When Ba13Ni2In4 in Immm, #71 is calculated with r²SCAN, the site magnetic moment (max.) is 0.44 μ_B, the net magnetization is 0.07 T, the absolute spin polarisation at the Fermi level is 17 % and the FM stabilisation energy against the most favourable competing order is 236 meV per magnetic atom. When LaPtGe2 in Cmcm is calculated with r²SCAN, the mean atomic volume is 21.2 Å³ per atom. We ran GFN1-xTB (tight binding) on zinc-blende AlP in F-43m (+2% biaxial strain in the (001) plane) and found that its mean atomic volume is 21.9 Å³ per atom. We ran PBE on the (110) face of Ru2GeSi in P4/mmm, #123 (slab thickness = 4.2 Å) and found that its density of states within about 0.2 eV of the Fermi energy is 0.847 states/eV per atom. We ran WC on AlB2-type VB2 in P6/mmm, #191 and found that its density of states within about 0.4 eV of the Fermi energy is 0.394 states/eV per atom. We ran r2SCAN+rVV10 on Lu2RuZn in Fm-3m, #225 and found that its total magnetic moment per atom is 0.00 Bohr magnetons per atom. When ZnSiN2 in P3m1 is calculated with PBE+D3(BJ), the C13 is 84.01 GPa, the C33 is 398.8 GPa, the C44 is 69.22 GPa, the Poisson's ratio from the Hill-averaged bulk and shear moduli is 0.277, the polycrystalline longitudinal sound velocity is 7.891 km s⁻¹ and the isotropic aggregate V_S is 4.381 km s⁻¹. We ran r²SCAN on MnGe in P6/mmm, #191 and found that its total magnetic moment per atom is 1.60 Bohr magnetons per atom. In experiments on MnGe (B20, P213), the saturation moment per atom is 0.95 μB (in a saturating field, 5 K, approximate; field-induced technical saturation above about 13 T, helimagnet, magnetization curves). We ran r2SCAN+rVV10 on SrCaInN in Cmcm and found that its spectral width of the hyperbolic region is 0.97 eV, its CIELAB chroma is 2, its L* value is 69, its a* (+ red, − green) is 0.00, its CIE b* is -2 and its minimum plasma energy over polarizations is 0.63 eV. When Sr4In2N in I4_1/amd, #141 is calculated with r2SCAN+rVV10, the crystal density is 4.76 g cm⁻³, the signed distance to the hull of all other phases (positive above) is -27 meV atom⁻¹, the cohesive energy (E_coh) is 3.22 eV atom⁻¹ and the density of states at the Fermi level is 0.43 per eV per atom. As measured, it has a density of 4.69 g/cm³ (tetragonal, calculated from X-ray cell). When CaPd2P2 in Fmmm is calculated with PBEsol, the isotropic aggregate V_S is 2.880 km s⁻¹ and the elastic-constant Debye temperature T_D is 378.5 K. As measured, CaPd2P2 (I4/mmm) has a Debye temperature of 278 K (single crystal, calorimetric, relaxation calorimetry). We ran r2SCAN+rVV10 on RbScO2 in R-3m and found that its crystal density is 4.66 g cm⁻³, its signed distance to the hull of all other phases (positive above) is -44 meV atom⁻¹ and its cohesive energy (E_coh) is 5.69 eV atom⁻¹.